DFT results

| Compound | Space group | System | expt. | Theory | Remark | Result |
|---|---|---|---|---|---|---|
| Ti6O11(OH)2 | C2/m | at 300 K | - | DFT-r2SCAN | - | cubic forces at classical thermal displacements percent of harmonic 16 |
| Sr2Mn2O5 | Ima2 | - | - | r2SCAN+U | - | effective density of valence states at 300 K 6.3e+19 per cm³; distance to the next valence band of its spin 0.05 eV; distance to the valence top of the other spin 0.72 eV |
| mullite-type Bi2Al4O9 | - | Al_i | - | DFT-HSE06 | further charges may be stable | transition level above valence band (+3/+2) 2.82 eV; transition level below conduction band (+3/+2) 1.28 eV; transition level above valence band (+2/+1) 2.83 eV; transition level below conduction band (+2/+1) 1.26 eV |
| NiPd2Pt5 | I4/mmm | - | - | r2SCAN + spin-orbit coupling | - | spin magnetisation 0.24 T |
| CaGe(BO3)2 | R-3 | - | - | DFT-HSE06 | - | calculated band gap 6.70 eV |
| Zr2Fe2GeSiC | Cm | - | - | DFT-r2SCAN | - | field gradient Vzz (Ge) 5.65 ×10²¹ V/m²; field gradient's asymmetry (Ge) 0.31; quadrupole coupling size (Ge) 26.8 MHz; highest NQR line (Ge) 4.43 MHz; field gradient Vzz (Si) 2.85 ×10²¹ V/m²; field gradient's asymmetry (Si) 0.16 |
| ordered K0.5Na0.5H2N | Pm | - | - | DFT-PBEsol | - | electron effective mass 0.42 m_e |
| SrCaMgCl6 | P-31c | - | - | r2SCAN+rVV10 | - | quadrupole coupling size (Ca) 0.819 MHz; highest NQR line (Ca) 0.176 MHz; field gradient Vzz (Mg) -0.032 ×10²¹ V/m²; field gradient's asymmetry (Mg) 0.00; quadrupole coupling size (Mg) 0.155 MHz; highest NQR line (Mg) 0.046 MHz |
| TlCoMnSe3 | P2_1/m | - | - | DFT-r2SCAN | - | plasma frequency 0.39 eV; rms Fermi velocity 1.18 ×10⁵ m/s; resistivity times mean free path 433 ×10⁻¹⁶ Ω m²; lowest plasma frequency 0.19 eV; highest plasma frequency 0.57 eV; resistivity times mean free path along best axis 225 ×10⁻¹⁶ Ω m² |
| IrSn on top of N-terminated diamond (110) | - | - | - | r2SCAN with HSE06 band edges | this method failed its lab check | electron barrier 3.18 eV; hole barrier 2.12 eV |
| LiYS2 | P3m1 | - | - | DFT-r2SCAN | - | hole mass (harmonic mean over directions) 0.629 m_e |
| VMoCl6 | R-3 | - | - | DFT-HSE06 | - | largest spin moment on one atom 2.516 μB |
| KLiTe | Pnma | - | KLiTe (P4/nmm): volume 30.12 Å³/atom (diffraction) | r2SCAN+rVV10 | - | volume 28.5 Å³/atom |
| LaScAl2 | P4/mmm | - | - | DFT-r2SCAN | - | reflectance (450 nm) 61 %; reflectance (550 nm) 57 %; reflectance (633 nm) 62 %; reflectance (650 nm) 61 % |
| strontium magnesium tungstate (Sr2MgWO6) | I4/m | N_O, site 4e at 0 0 0.26, in the growth that favours it most | - | r2SCAN with HSE06 band edges | further charges may be stable | formation energy with Fermi level in mid gap 1.64 eV |
| Ti8Rh7Al15 | Imm2 | - | - | DFT-r2SCAN | - | bulk modulus 159 GPa |